DFT results

| compound | symmetry | system | functional | remark | result | experiment |
|---|---|---|---|---|---|---|
| C5H13O3P | P2_1/c | under 1 GPa | r2SCAN+D3(BJ) | - | a-axis lattice constant 6.710 angstrom; cell parameter along the b axis 10.12 angstrom; unit-cell parameter c 11.19 angstrom; crystal density 1.400 g/cm3; ⟨dNN⟩ 1.135 angstrom; shortest H–neighbor distance in the first coordination shell 1.015 angstrom | C5H13O3P (P21/c): a = 6.862 Å (single crystal, 100 K, single-crystal diffraction, on the paper's own axes) |
| ordered Mg0.2Cd0.8S | I-4m2 | - | PBEsol | - | a-axis lattice constant 4.101 angstrom; unit-cell parameter c 28.84 angstrom | - |
| Sr3Cr2O8 | R-3m | uniaxial strain ∥ [0001]: +0.75% | r2SCAN | - | a-axis lattice constant 5.553 angstrom; unit-cell parameter c 20.41 angstrom; crystal density 4.523 g/cm3; ⟨dNN⟩ 1.888 angstrom; shortest O–neighbor distance in the first coordination shell 1.696 angstrom; maximum distance from O to its first-shell neighbors 1.712 angstrom | unstrained Sr3Cr2O8 (R-3m): a = 5.562, c = 20.221 Å (diffraction) |
| LaTi2Al20 | Fd-3m | - | r2SCAN | - | a-axis lattice constant 14.640 angstrom | a = 14.771 Å (298 K, diffraction) |
| BaPdF5 | Immm | +1% biaxial strain in the (001) plane | r2SCAN | - | a-axis lattice constant 4.434 angstrom; cell parameter along the b axis 6.782 angstrom; unit-cell parameter c 8.920 angstrom; crystal density 4.194 g/cm3; ⟨dNN⟩ 2.070 angstrom; shortest Ba–neighbor distance in the first coordination shell 2.524 angstrom | - |
| TaIrSi | Pnma | silver-for-tantalum substitution, doped with 6.25% silver | r2SCAN | - | a-axis lattice constant 6.399 angstrom; cell parameter along the b axis 3.797 angstrom; unit-cell parameter c 7.269 angstrom; average of the 15 shortest interatomic distances from the doping site 2.968 angstrom; atomic volume change ΔΩ/Ω0 0.324 % | - |
| BaGa4Al3 | P4/mmm | - | r2SCAN | - | a-axis lattice constant 4.715 angstrom; unit-cell parameter c 7.764 angstrom; crystal density 4.783 g/cm3; ⟨dNN⟩ 2.745 angstrom | - |
| LaY2O4 | Cmcm | -1.5% equibiaxial strain in (001) | r2SCAN | - | a-axis lattice constant 3.307 angstrom; cell parameter along the b axis 11.04 angstrom; unit-cell parameter c 11.17 angstrom; crystal density 6.199 g/cm3; ⟨dNN⟩ 2.295 angstrom; shortest O–neighbor distance in the first coordination shell 2.230 angstrom | - |
| Bi-IV | Cmce | -1.5% biaxial strain in the (010) plane | PBEsol | - | a-axis lattice constant 11.17 angstrom; cell parameter along the b axis 6.766 angstrom; unit-cell parameter c 6.439 angstrom; crystal density 11.41 g/cm3; ⟨dNN⟩ 3.289 angstrom; shortest Bi–neighbor distance in the first coordination shell 3.253 angstrom | Bi (Cmce): a = 4.53, c = 4.87 Å (film, 1 layer, 295 K, STM, on the paper's own axes); unstrained Bi (native bismuth, R-3m): density 9.8 g/cm³ |
| Cs2CaMgBi2 | P-4m2 | - | HSE06 | - | a-axis lattice constant 5.262 angstrom; unit-cell parameter c 9.138 angstrom; crystal density 4.911 g/cm3; ⟨dNN⟩ 3.436 angstrom; mean separation ⟨d⟩ between calcium and its 4 closest neighbors 3.147 angstrom | - |
| Hf2IrSi2 | C2/m | under 4 GPa | r2SCAN | - | a-axis lattice constant 9.960 angstrom; cell parameter along the b axis 3.938 angstrom; unit-cell parameter c 9.320 angstrom; crystal density 12.51 g/cm3; ⟨dNN⟩ 2.499 angstrom; shortest Hf–neighbor distance in the first coordination shell 2.663 angstrom | - |
| TeO2 | C2 | - | r2SCAN | doubtful: two programs disagree under PBEsol | a-axis lattice constant 7.679 angstrom; shortest Te–neighbor distance in the first coordination shell 1.851 angstrom | - |
| Ti2CrTa3C6 | P-1 | silicon-for-carbon substitution (next to 2 Cr, 3 Ta and 1 Ti), site fraction 1/12 | PBEsol | - | a-axis lattice constant 3.119 angstrom; cell parameter along the b axis 5.360 angstrom; unit-cell parameter c 8.082 angstrom; average of the 6 shortest interatomic distances from the doping site 2.361 angstrom; atomic volume change ΔΩ/Ω0 4.022 % | - |
| Y2Zr2O7 | C2/m | fluorine-for-oxygen substitution (4-fold site), site fraction 1/21 | HSE06 | - | a-axis lattice constant 6.851 angstrom; cell parameter along the b axis 9.489 angstrom; unit-cell parameter c 5.641 angstrom; average of the 4 shortest interatomic distances from the doping site 2.418 angstrom; atomic volume change ΔΩ/Ω0 0.553 % | - |
| Ga2Te3 | I4_1md | - | PBEsol | - | a-axis lattice constant 7.652 angstrom; unit-cell parameter c 11.74 angstrom; crystal density 5.045 g/cm3; ⟨dNN⟩ 2.596 angstrom | Ga2Te3 (sphalerite, F-43m): density 5.75 g/cm³ |
| almandine (Fe3Al2Si3O12) | - | - | BLYP | - | a-axis lattice constant 11.744 angstrom | a = 11.526 Å (almandine) |